* YMoSbO7 [P212121]: r²SCAN+rVV10 magnetization M 0.0 Bohr magnetons per atom
* trigonal Cr2InCl6(11-20) surface [P-31m], 12.4 Å slab: DFT-LDA magnetization M 0.8 Bohr magnetons per atom
* rhombohedral Cs2Hf(BO3)2 [R-3m]: r2SCAN meta-GGA magnetization M 0.0 Bohr magnetons per atom
* rhombohedral ZrTi2Ni9 [R-3m]: r2SCAN meta-GGA magnetization M 0.0 Bohr magnetons per atom
* hexagonal VMoSe4 [P-6m2]: r²SCAN+rVV10 magnetization M 0.2 Bohr magnetons per atom
* MnSb2O6 [P321]: r²SCAN+U (remark: the magnetic order is undecided) magnetization M 0.2 Bohr magnetons per atom [experimental value: saturation moment per atom 0.5444 μB (trigonal chiral layered, powder, in a saturating field, 2.4 K, pulsed-field magnetisation)]
* orthorhombic Y3Ga2Al3 [Cmcm]: r2SCAN meta-GGA magnetization M 0.0 Bohr magnetons per atom
* tetragonal MgMnUO6 [P42nm]: r²SCAN+U magnetization M 0.3 Bohr magnetons per atom
* ErMg2La [Fm-3m]: HSE06 hybrid DFT magnetization M 0.8 Bohr magnetons per atom
* tetragonal Mn4Al3Zn [I4/mmm]: DFT (PBEsol) magnetization M 1.2 Bohr magnetons per atom
* cubic Rb3Mn4F12 [Im-3m]: r²SCAN+U magnetization M 1.0 Bohr magnetons per atom
* monoclinic NaCuCl4 [P21/c]: r²SCAN+rVV10 magnetization M 0.0 Bohr magnetons per atom
* KCuPuTeS2 [P21/m]: r²SCAN+rVV10 magnetization M 0.0 Bohr magnetons per atom
* Ti9Nb4Al11 [Cmmm]: r2SCAN meta-GGA magnetization M 0.1 Bohr magnetons per atom
* hexagonal Fe3PbSi2 [P6/mmm]: r2SCAN meta-GGA magnetization M 0.0 Bohr magnetons per atom
* tetragonal CrPd8(100) surface [I4/mmm], 12.3 Å slab: r2SCAN meta-GGA (remark: not the ground state) magnetization M 0.2 Bohr magnetons per atom